Simulation summary

CsAuZnTe₂ (Cmme, No. 67); DFT-r2SCAN; formation energy -0.71 eV/atom
HfMoW2Si4 (Pmmm); DFT-r2SCAN; formation energy 0.03 eV/atom
Al₅P₃Se₃ (Pmm2, No. 25); rSCAN; formation energy -0.88 eV/atom
Li₂CdSb (Fm-3m, No. 225); DFT-r2SCAN; formation energy -0.44 eV/atom
Ru4SiGe (P21/c), 2 + 2 superlattice; MACE-MPA-0 (machine-learned potential); formation energy -0.25 eV/atom
Bi2Te3 (P63mc); r²SCAN+D4; formation energy -0.27 eV/atom; vs expt.: Bi2Te3 (R-3m): formation enthalpy -79.1 kJ/mol (at 298 K, by electromotive force measurements)
Y₂CoAu (Amm2, No. 38); DFT-r2SCAN; formation energy -0.45 eV/atom
MgB₄ (Pnma, No. 62); WC (remark: doubtful: it includes the strain energy of another functional's geometry); formation energy -0.15 eV/atom; vs expt.: formation enthalpy -105.1 kJ/mol (298 K)
Pb₃CdSSe₃ (Imm2, No. 44), 2D sheet, 1-layer; DFT-HSE06 (remark: doubtful: it includes the strain energy of another functional's geometry); formation energy -0.53 eV/atom
Lu₅Co₄Ge₁₀ (P4/mbm, No. 127); DFT-r2SCAN; formation energy -0.58 eV/atom
Sc5Ir6In (Immm); DFT-r2SCAN; formation energy -0.99 eV/atom
ordered Hf₀.₇₅Zr₀.₂₅Fe₂ (R3m, No. 160); DFT-HSE06 (remark: doubtful: it includes the strain energy of another functional's geometry); formation energy -0.15 eV/atom